Task: estimate the r²SCAN+DMFT at 600 K with a fixed double counting result for VPd5Te2 [I4/mmm] (double counting: fixed, bands: r2scan, kelvin: 600).
Answer: magnetic-ion contribution to the states at the poorer edge of the DMFT gap (0 if there is no gap or a wide band sets it) 0.00 %

Task: estimate the r²SCAN+rVV10 with HSE06 band edges result for Fm-3m ErSb(100) on P4mm PbTiO3(210) (remark: this method failed a lab check: a barrier's change between two metals on one substrate; 4f levels left out).
Answer: n-type barrier height 0.26 eV and p-type barrier height 2.60 eV

Q: What does r²SCAN+rVV10 with HSE06 band edges give for C2/m MgV2O6(001) on P3221 SiO2(01-11)?
A: The hole barrier from the film into the substrate is 0.43 eV and the electron barrier from the substrate into the film is -3.45 eV.

Q: What does DFT (r2SCAN) give for F2 Mg2 O3 Se1 [Pnma]?
A: The Mg rms displacement from equilibrium along a, ⟨u_a²⟩^(1/2), at 298 K is 0.077 Å, the rms displacement of Mg along the b axis at 298 K is 0.078 Å, the 298 K rms displacement ⟨u_c²⟩^(1/2) of magnesium atoms is 0.078 Å, the Se rms displacement from equilibrium along a, ⟨u_a²⟩^(1/2), at 298 K is 0.073 Å, the rms displacement of Se along the b axis at 298 K is 0.064 Å and the 298 K rms displacement ⟨u_c²⟩^(1/2) of selenium atoms is 0.073 Å.

Task: estimate the r²SCAN+rVV10 result for a-Ga0.91Mg0.09O1.455 (remark: a learned potential made the glass).
Answer: 300 K min. thermal conductivity (Cahill-Pohl) 1.1 W m⁻¹ K⁻¹, high-temperature minimum thermal conductivity (Cahill model) 1.2 W m⁻¹ K⁻¹, longitudinal elastic wave speed 5.68 km s⁻¹ and shear sound velocity 2.99 km s⁻¹

Task: estimate the DFT (r2SCAN) result for NiCu2Al3 [P4/mmm].
Answer: B0 150 GPa

Q: What does DFT (r2SCAN) give for NbRu2Pd [P4/mmm]?
A: The Ru NQCC (absolute value) is 17.7 MHz, the highest nuclear quadrupole resonance frequency of ruthenium is 5.19 MHz, the main component Vzz of the EFG tensor at Pd is -1.56 ×10²¹ V/m², the η of the EFG at Pd is 0.00, the Pd NQCC (absolute value) is 25.0 MHz and the highest nuclear quadrupole resonance frequency of palladium is 7.49 MHz.

Task: estimate the SCAN result for rock-salt PbSe.
Answer: volume 29.1 Å^3/atom
When it is measured, the volume is 28.71 Å³/atom (diffraction).